Within vdW-DF3-opt1, graphite (C) (P63/mmc) (+2% uniaxial strain along [1-100]) is found to have a volume per atom of 8.8 A^3/atom. Experiment gives unstrained C (P63/mmc) a volume of 8.82 Å³/atom (diffraction). Sr2HgSbAs (Cmc21) was studied in r2SCAN+rVV10, where its volume per atom equals 30.7 A^3/atom. ScZr₂Ni₉ (R-3m, No. 166) was studied in r²SCAN, where its volume per atom equals 13.0 A^3/atom. Within r²SCAN, ZnCN₂ (zinc carbodiimide) (R-3m, No. 166) is found to have a volume per atom of 10.6 A^3/atom. Experiment gives ZnCN2 (I-42d) a volume of 13.16 Å³/atom (293 K, diffraction). Within GGA-PBEsol, B₄P₂AsSb (P-4m2, No. 115) (-4.5% uniaxial strain along [001]) is found to have a volume per atom of 13.2 A^3/atom. post-perovskite magnesium metagermanate was studied in GGA-PBEsol, where its volume per atom equals 9.2 A^3/atom. In the lab, MgGeO3 (C2/c) shows a volume of 10.88 Å³/atom (293 K, diffraction). Within r2SCAN+U+rVV10, RbMnAsCl₆ (P312, No. 149) is found to have a volume per atom of 29.4 A^3/atom. Zr5Ge3 (P63/mcm) was studied in rVV10, where its volume per atom equals 20.3 A^3/atom. Within vdW-DF-C09, BaPdPb₃ (I4mm, No. 107) is found to have a volume per atom of 29.6 A^3/atom. Within SevenNet-0 (machine-learned potential), CoRh2Se3S (R-3m) is found to have a volume per atom of 18.5 A^3/atom. Within r²SCAN, Sc₂Co₂Zn (C2/c, No. 15) is found to have a volume per atom of 15.7 A^3/atom. Within r²SCAN, HfTa₄Ru₅ (P4/mmm, No. 123) is found to have a volume per atom of 16.0 A^3/atom. SnTe₂ (tin ditelluride) (P6₃mc, No. 186) (-2% biaxial strain in the (0001) plane) was studied in r2SCAN+rVV10, where its volume per atom equals 31.9 A^3/atom. Cs₂PtC₂ (P-3m1, No. 164) was studied in HSE, where its volume per atom equals 29.6 A^3/atom. As measured, Cs2PtC2 (P-3m1) has a volume of 28.71 Å³/atom (diffraction). Mg₂BO₃F (R-3c, No. 167) was studied in PET-OMat-S (machine-learned potential), where its volume per atom equals 16.3 A^3/atom. Experimentally, Mg2BO3F (Pnma) has a volume of 9.69 Å³/atom (diffraction). Within r2SCAN+rVV10, PuSbOSe₂ (P4/nmm, No. 129) is found to have a volume per atom of 22.3 A^3/atom. Within r2SCAN+rVV10, MoCoPd₃P₅ (Pbca, No. 61) is found to have a volume per atom of 14.5 A^3/atom. Within r²SCAN, AgSbTe (C2/m, No. 12) is found to have a volume per atom of 29.6 A^3/atom. ZrTa₃Co₂ (Fmm2, No. 42) was studied in r²SCAN, where its volume per atom equals 15.9 A^3/atom. Within PET-MAD-S 1.6+D3(BJ) (machine-learned potential), ordered Mg₀.₄Hg₀.₂Zn₀.₄Se (I-4m2, No. 119) (at 0.5 GPa) is found to have a volume per atom of 24.8 A^3/atom. Ca₂OsIO₆ (C2/m, No. 12) was studied in r²SCAN, where its volume per atom equals 14.8 A^3/atom. Nb₅W₅Mo₂ (C2/m, No. 12) was studied in r²SCAN, where its volume per atom equals 16.6 A^3/atom. Within r2SCAN+rVV10, (SF₆)(F₂) (P-1, No. 2) is found to have a volume per atom of 12.9 A^3/atom. Zr₂PdH₂ (I4/mmm, No. 139) was studied in HSE, where its volume per atom equals 12.9 A^3/atom.